Calculated properties

crystal, symmetry, theory, V/N [Å^3/atom], measured
Se2 W1, P63mc, optB88-vdW, 21.5, Se2 W1 (P63/mmc): volume = 20.15 Å³/atom (diffraction)